pyrite-type PtSb2 (Pa-3): theory against experiment

### Debye temperature
| source | value | notes |
|---|---|---|
| BLYP | 243 K | calculated |
| DFT (r2SCAN) | 299 K | calculated |
| DFT-PBE | 267 K | calculated |
| hybrid DFT (HSE06) | 308 K | calculated |
| PBE0 | 321 K | calculated |
| MS2 | 291 K | calculated |
| B3LYP | 282 K | calculated |
| DFT-PBEsol | 281 K | calculated |
| vdW-DF-cx | 277 K | calculated |
| r²SCAN+D3 | 304 K | calculated |
| vdW-DF3-opt2 | 271 K | calculated |
| optB88-vdW | 263 K | calculated |
| rVV10 | 255 K | calculated |
| optB86b-vdW | 272 K | calculated |
| measured | 325 K | single crystal, 300 K, calorimetric, approximate, n-type, n = 2.26e18 cm-3 at 77 K, heat capacity |
| measured | 330 K | pyrite, single crystal, 0 K, calorimetric, approximate |

### C44
| source | value | notes |
|---|---|---|
| HSEsol | 64 GPa | calculated |
| BLYP | 35.5 GPa | calculated |
| DFT-PBE | 44.3 GPa | calculated |
| PBE0 | 67.2 GPa | calculated |
| DFT (LDA) | 53.4 GPa | calculated |
| optB86b-vdW | 45.9 GPa | calculated |
| hybrid DFT (HSE06) | 60.8 GPa | calculated |
| DFT (r2SCAN) | 57.14 GPa | calculated |
| DFT-PBEsol | 49.42 GPa | calculated |
| rVV10 | 39.5 GPa | calculated |
| r²SCAN0 | 70.7 GPa | calculated |
| OFR2 | 56 GPa | calculated |
| RPBE | 41.5 GPa | calculated |
| PET-OMAD-S (machine-learned potential) | 47.19 GPa | calculated |
| measured | 59 GPa | pyrite, single crystal, 298 K, ultrasonic pulse-echo |

### C12
| source | value | notes |
|---|---|---|
| DFT-PBE | 51.8 GPa | calculated |
| SCAN | 58.6 GPa | calculated |
| hybrid DFT (HSE06) | 56.5 GPa | calculated |
| r²SCAN+D4 | 56.8 GPa | calculated |
| OFR2 | 58.1 GPa | calculated |
| r²SCAN+D3 | 57.8 GPa | calculated |
| r²SCAN0 | 58 GPa | calculated |
| B3LYP | 39 GPa | calculated |
| revPBE | 48.1 GPa | calculated |
| DFT (LDA) | 66.1 GPa | calculated |
| MS2 | 61.2 GPa | calculated |
| DFT-PBEsol | 64.32 GPa | calculated |
| PBE0 | 55.3 GPa | calculated |
| DFT (r2SCAN) | 53.8 GPa | calculated |
| measured | 68 GPa | pyrite, single crystal, 298 K, ultrasonic pulse-echo |

### Formation energy
| source | value | notes |
|---|---|---|
| DFT (r2SCAN) | -0.53 eV/atom | calculated |
| HSEsol | -0.638 eV/atom | calculated |
| SCAN | -0.625 eV/atom | calculated |
| HSE06, corrected for spin-orbit coupling | -0.601 eV/atom | calculated |
| hybrid DFT (HSE06) | -0.614 eV/atom | calculated |
| RPBE | -0.45 eV/atom | calculated |
| vdW-DF2 | -0.336 eV/atom | calculated |
| DFT (LDA) | -0.506 eV/atom | calculated |
| DFT-PBEsol | -0.497 eV/atom | calculated |
| PBE+D3 | -0.487 eV/atom | calculated |
| r²SCAN+rVV10 | -0.53 eV/atom | calculated |
| the RPA on formation and cohesion (on PBEsol's orbitals) | -0.54 eV/atom | calculated |
| PET-OMAD-S (machine-learned potential) | -0.486 eV/atom | calculated |
| DFT-PBE | -0.465 eV/atom | calculated |
| measured | -161 kJ/mol, or -0.556 eV per atom | formation enthalpy, at 298 K, by direct synthesis calorimetry |

### Heat capacity at 300 K
| source | value | notes |
|---|---|---|
| PET-OMAD-S (machine-learned potential) | 72.75 J/(K mol PtSb2) | calculated |
| DFT-PBEsol | 72.96 J/(K mol PtSb2) | calculated |
| measured | 68.6 J/(mol K) | heat capacity, 298.15 K |

### Volume
| source | value | notes |
|---|---|---|
| r²SCAN+D4 | 22.69 Å³/atom | calculated |
| r²SCAN0 | 22.26 Å³/atom | calculated |
| r²SCAN+D3 | 22.55 Å³/atom | calculated |
| DFT (LDA) | 22.07 Å³/atom | calculated |
| r²SCAN+rVV10 | 22.66 Å³/atom | calculated |
| revPBE+D3 | 22.2 Å³/atom | calculated |
| vdW-DF3-opt2 | 23.1 Å³/atom | calculated |
| DFT (r2SCAN) | 22.92 Å³/atom | calculated |
| PBE0 | 22.48 Å³/atom | calculated |
| DFT-PBEsol | 22.46 Å³/atom | calculated |
| hybrid DFT (HSE06) | 22.51 Å³/atom | calculated |
| DFT-PBE | 23.45 Å³/atom | calculated |
| vdW-DF2 | 26.38 Å³/atom | calculated |
| SevenNet-0 (machine-learned potential) | 23.55 Å³/atom | calculated |
| measured | 22.28 Å³/atom | diffraction |

### Density
| source | value | notes |
|---|---|---|
| r²SCANh | 10.72 g/cm³ | calculated |
| DFT-PBEsol | 10.81 g/cm³ | calculated |
| DFT-PBE | 10.37 g/cm³ | calculated |
| r²SCAN+rVV10 | 10.71 g/cm³ | calculated |
| DFT (r2SCAN) | 10.59 g/cm³ | calculated |
| DFT (LDA) | 11 g/cm³ | calculated |
| measured | 10.97 g/cm³ | geversite, X-ray density |
| measured | 10.964 g/cm³ | 300 K |

### Highest zone-center phonon (calculated without LO-TO splitting)
| source | value | notes |
|---|---|---|
| PET-OMAD-S (machine-learned potential) | 188.6 cm⁻¹ | calculated |
| MACE-MPA-0 (machine-learned potential) | 176.8 cm⁻¹ | calculated |
| DFT-PBE | 186.4 cm⁻¹ | calculated |
| DFT (LDA) | 197.3 cm⁻¹ | calculated |
| DFT-PBEsol | 193.5 cm⁻¹ | calculated |
| SevenNet-0 (machine-learned potential) | 161.4 cm⁻¹ | calculated |
| vdW-DF2 | 168.6 cm⁻¹ | calculated |
| DFT (r2SCAN) | 200.4 cm⁻¹ | calculated |
| PET-MAD-S 1.6 (machine-learned potential) | 196.6 cm⁻¹ | calculated |
| measured | 202 cm⁻¹ | single crystal, 295 K, far-infrared reflectivity |

### Band gap
| source | value | notes |
|---|---|---|
| PBE0 | 0.60 eV | calculated |
| vdW-DF3-opt2 | 0.00 eV | calculated |
| mTASK, on the r²SCAN structure | 0.00 eV | calculated |
| HISS, on the r²SCAN structure | 0.15 eV | calculated |
| hybrid DFT (HSE06) | 0.07 eV | calculated |
| DFT-PBEsol | 0.00 eV | calculated |
| r²SCAN with spin-orbit coupling, on the HSE06 structure | 0.07 eV | calculated |
| DFT (r2SCAN) | 0.00 eV | calculated |
| vdW-DF-cx | 0.00 eV | calculated |
| PBEsol+DMFT at 600 K with a fixed double counting, paramagnetic, on the r²SCAN structure | 0.00 eV | calculated |
| r²SCAN, corrected for spin-orbit coupling | 0.00 eV | calculated |
| r²SCAN-L | 0.00 eV | calculated |
| SCAN | 0.00 eV | calculated |
| DFT (LDA) | 0.00 eV | calculated |
| measured | 0.11 eV | 10 K |
| measured | 0.1 eV | - |
| measured | 0.11 eV | single crystal, thermal gap, from intrinsic region 120-300 K, resistivity vs temperature |
| measured | 0.07 eV | 295 K |

### C11
| source | value | notes |
|---|---|---|
| optB86b-vdW | 220 GPa | calculated |
| B3LYP | 212 GPa | calculated |
| revPBE+D3 | 244 GPa | calculated |
| r²SCAN+D4 | 252 GPa | calculated |
| vdW-DF3-opt2 | 219 GPa | calculated |
| DFT-PBEsol | 235.7 GPa | calculated |
| PET-OMAD-S (machine-learned potential) | 184.2 GPa | calculated |
| PBE+D3 | 233 GPa | calculated |
| DFT-PBE | 207.2 GPa | calculated |
| r²SCAN+D3 | 256 GPa | calculated |
| hybrid DFT (HSE06) | 259 GPa | calculated |
| DFT (r2SCAN) | 244.9 GPa | calculated |
| PBE0 | 271 GPa | calculated |
| DFT (LDA) | 251 GPa | calculated |
| measured | 260 GPa | pyrite, single crystal, 298 K, ultrasonic pulse-echo |